DFT results

1. hexagonal FeAu5 (#189): DFT (r2SCAN) plasma energy 6.52 eV, rms electron group velocity at EF 8.51 ×10⁵ m/s, bulk resistivity × electron mean free path 11.6 ×10⁻¹⁶ Ω m², minimum plasma frequency 6.26 eV, max. plasma freq. 7.02 eV, ρ × λ (best axis) 9.70 ×10⁻¹⁶ Ω m²
2. monoclinic La4Pt3Au5 (#6): DFT (r2SCAN) DOS at EF with SOC 0.44 per eV per atom
3. orthorhombic LiVPO4 (#62), double counting: following, bands: r2scan, kelvin: 600: r2SCAN+DMFT at 600 K DMFT magnetic-ion character of the band-edge states (lesser of the two edge values, 0 if there is no gap or a broad band defines it) 0.00 %
4. C14 MgZn2: DFT (r2SCAN) N(EF) 0.21 per eV per atom
5. Cs2KThAt6 (P4/mmm): r2SCAN+rVV10 n(Th 5f) per atom summed over filled states 0.5, centroid of the occupied Th 5f PDOS (EF = 0) -4.00 eV, n(At 6p) per atom summed over filled states 5.4, centroid of the occupied At 6p PDOS (EF = 0) -4.39 eV
6. ErAu on β-Ga2O3(001): DFT (r2SCAN) interfacial energy γ -3.54 J m-2
7. (01-15)-oriented rhombohedral La2MgNi9 surface (#160): DFT (r2SCAN) surface formation energy 1.6 J m-2
8. amorphous Hf62Ta28Bi10 oxide: DFT (r2SCAN) (remark: a learned potential made the glass) static dielectric constant 19.138
9. V2Pd8Sn (C2/m): DFT (r2SCAN) plasma energy 2.27 eV, rms electron group velocity at EF 1.99 ×10⁵ m/s, bulk resistivity × electron mean free path 21.3 ×10⁻¹⁶ Ω m², minimum plasma frequency 2.08 eV, max. plasma freq. 2.42 eV, ρ × λ (best axis) 19.1 ×10⁻¹⁶ Ω m²
10. MgBeTe2 (Pmn21), electrons: HSE06 with spin–orbit coupling maximum PF/τ at 300 K 6.0 ×10¹⁰ W/(m K² s), maximum PF/τ at 600 K 20 ×10¹⁰ W/(m K² s), maximum PF/τ at 900 K 39 ×10¹⁰ W/(m K² s)
11. monoclinic K2Fe2NpO6 (#8): r2SCAN+U EFG Vzz (K) -4.60 ×10²¹ V/m², potassium electric field gradient (EFG) asymmetry parameter 0.32, K quadrupolar coupling magnitude 6.71 MHz, highest ν_NQR(K) 3.42 MHz, EFG Vzz (Fe) 14.0 ×10²¹ V/m², iron electric field gradient (EFG) asymmetry parameter 0.43
12. rhombohedral La3YNi8 (#160): DFT (r2SCAN) average Bader volume per La atom 19.5 Å³, average Bader volume per Y atom 14.5 Å³, average Bader volume per Ni atom 14.9 Å³
13. alpha-Ta5Si3 (I4/mcm): OFR2 V/N 16 Å³/atom; vs observed: volume = 15.44 Å³/atom (diffraction)
14. C3H6N8 (P-1), +1% biaxial strain in the (001) plane: HISS (remark: doubtful) harmonic mean of the directional hole effective masses 2.819 m0
15. monoclinic Tb4Ga2O9 (#14): DFT (r2SCAN) r2SCAN Boltzmann-transport lattice thermal conductivity κl along the best-conducting direction at 300 K 2.89 W m-1 K-1
16. orthorhombic Mg5Ag6Ge (#71): DFT (r2SCAN) formation energy per atom -0.1 eV/atom